First-principles data

Calculations on CdSnO3 in R3c, no. 161 with DFT (PBEsol) (remark: doubtful) yield an average high-frequency dielectric constant of 5.306, a lattice thermal conductivity at 300 K, averaged over x, y and z of 7.101 W/(m·K), a phonon thermal conductivity κ_ph in the plane normal to c at 300 K of 7.247 W/(m·K), a c-axis κ_lat at 300 K of 6.809 W/(m·K), an isotropic average of the lattice thermal conductivity tensor at 300 K in the absence of isotopic disorder of 7.166 W/(m·K) and a directionally averaged long-wavelength refractive index of 2.303. With HLE16, we obtain for wurtzite MgTe in P63mc, no. 186 (uniaxially strained by -2% along [11-20]) an average high-frequency dielectric constant of 4.316 and a directionally averaged long-wavelength refractive index of 2.078. Calculations on ZrTiPt2Si2 in P-4m2, no. 115 with N12 (remark: doubtful) yield an average high-frequency dielectric constant of 17.51 and a directionally averaged long-wavelength refractive index of 4.185. With DFT (PBEsol), we obtain for Cs5K3S2Se2 in Cm, no. 8 an average high-frequency dielectric constant of 3.550 and a directionally averaged long-wavelength refractive index of 1.884. With SG4, we obtain for LiAlTe2 in I4/mcm, no. 140 (remark: doubtful) an average high-frequency dielectric constant of 10.30 and a directionally averaged long-wavelength refractive index of 3.209. With GAM, we obtain for In2O3 in Pbcn an average high-frequency dielectric constant of 4.876 and a directionally averaged long-wavelength refractive index of 2.208. In experiments on In2O3 (Ia-3), the electronic permittivity is 4.08 (single crystal) and the refractive index is 2.093 (at 589.3 nm, minimum-deviation prism). With r2SCAN meta-GGA, we obtain for CaAlGa3O7 in P1, no. 1 an average high-frequency dielectric constant of 3.018 and a directionally averaged long-wavelength refractive index of 1.737. With DFT (PBEsol), we obtain for Ca6HfSe8 in Fm-3m, no. 225 an average high-frequency dielectric constant of 6.042, a directionally averaged long-wavelength refractive index of 2.458 and a birefringence Δn (n_e − n_o) of 0.000. With DFT (PBEsol), we obtain for SrAgTeBr in P4/nmm, no. 129 (remark: doubtful) an average high-frequency dielectric constant of 7.750 and a directionally averaged long-wavelength refractive index of 2.784. Calculations on ZnCdN12 in P1, no. 1 with DFT (PBEsol) yield an average high-frequency dielectric constant of 3.067 and a directionally averaged long-wavelength refractive index of 1.751. Calculations on SrB2PbO6 in R-3, no. 148 with EV93 yield an average high-frequency dielectric constant of 3.554, a directionally averaged long-wavelength refractive index of 1.885 and a birefringence Δn (n_e − n_o) of -0.244. With EV93, we obtain for LiNbO3-type ZnSnO3 (ε_biax = +3% in the (11-20) plane, all other strains zero) (remark: doubtful) an average high-frequency dielectric constant of 4.708 and a directionally averaged long-wavelength refractive index of 2.170. With SOGGA, we obtain for Ba3Sc4O9 in R-3, no. 148 (remark: doubtful: the cell's symmetry or starting geometry may have kept it from a lower structure) an average high-frequency dielectric constant of 4.796. With r²SCAN+D4, we obtain for cubic BAs in F-43m (at 6 GPa) an average high-frequency dielectric constant of 9.159, a directionally averaged long-wavelength refractive index of 3.026 and a birefringence Δn (n_e − n_o) of 0.000. Experiment gives BAs (zincblende, F-43m) at ambient pressure a refractive index of 3.29 (298 K). With r2SCAN meta-GGA, we obtain for K2PtS2 in Cmc21, no. 36 an average high-frequency dielectric constant of 4.848 and a directionally averaged long-wavelength refractive index of 2.202. Calculations on BeZn3S2Te2 in Amm2, no. 38 with DFT (PBEsol) (remark: doubtful) yield an average high-frequency dielectric constant of 7.461 and a directionally averaged long-wavelength refractive index of 2.731. With DFT (PBEsol), we obtain for Ga3SnCN3 in Pm, no. 6 (remark: doubtful) an average high-frequency dielectric constant of 7.196. Calculations on Ba4AsP11 in P1, no. 1 with DFT (PBEsol) yield an average high-frequency dielectric constant of 11.13 and a directionally averaged long-wavelength refractive index of 3.336. With DFT (PBEsol), we obtain for Zn3CdO2S2 in C2, no. 5 (remark: doubtful) an average high-frequency dielectric constant of 6.356 and a directionally averaged long-wavelength refractive index of 2.521. With AK13, we obtain for Ba2AlTaO6 in Fm-3m an average high-frequency dielectric constant of 4.215, a directionally averaged long-wavelength refractive index of 2.053 and a birefringence Δn (n_e − n_o) of 0.000. Calculations on Rb2AuInBr4 in P2/m, no. 10 with DFT (PBEsol) yield an average high-frequency dielectric constant of 3.613, a directionally averaged long-wavelength refractive index of 1.901 and a lowest optical phonon frequency at Γ (imaginary shown as negative) of -26.47 cm-1. Calculations on Cd4PbS5 in R3m, no. 160 with DFT (PBEsol) (remark: doubtful) yield an average high-frequency dielectric constant of 6.647 and a directionally averaged long-wavelength refractive index of 2.578. With r2SCAN meta-GGA, we obtain for K3Na3O2S in Cm an average high-frequency dielectric constant of 3.103 and a directionally averaged long-wavelength refractive index of 1.761. With DFT (PBEsol), we obtain for PbZn3TeSSe2 in Cm, no. 8 an average high-frequency dielectric constant of 9.433 and a directionally averaged long-wavelength refractive index of 3.071. With DFT (PBEsol), we obtain for PoAlGaS4 in I-4, no. 82 an average high-frequency dielectric constant of 7.487, a directionally averaged long-wavelength refractive index of 2.736 and a birefringence Δn (n_e − n_o) of -0.425. With DFT (PBEsol), we obtain for BeCdSe2 in C2, no. 5 an average high-frequency dielectric constant of 7.010 and a directionally averaged long-wavelength refractive index of 2.648. With SG4, we obtain for CsK2InCl6 in R3, no. 146 ((0001) biaxial strain, ε = +2%) an average high-frequency dielectric constant of 2.481, a directionally averaged long-wavelength refractive index of 1.575 and a birefringence Δn (n_e − n_o) of -0.010. Calculations on NaScBi2O6 in R3, no. 146 with DFT-LDA (remark: doubtful) yield an average high-frequency dielectric constant of 6.537 and a directionally averaged long-wavelength refractive index of 2.557. Calculations on SrAlSiO4F in C2/c with r2SCAN meta-GGA yield an average high-frequency dielectric constant of 2.792 and a directionally averaged long-wavelength refractive index of 1.671.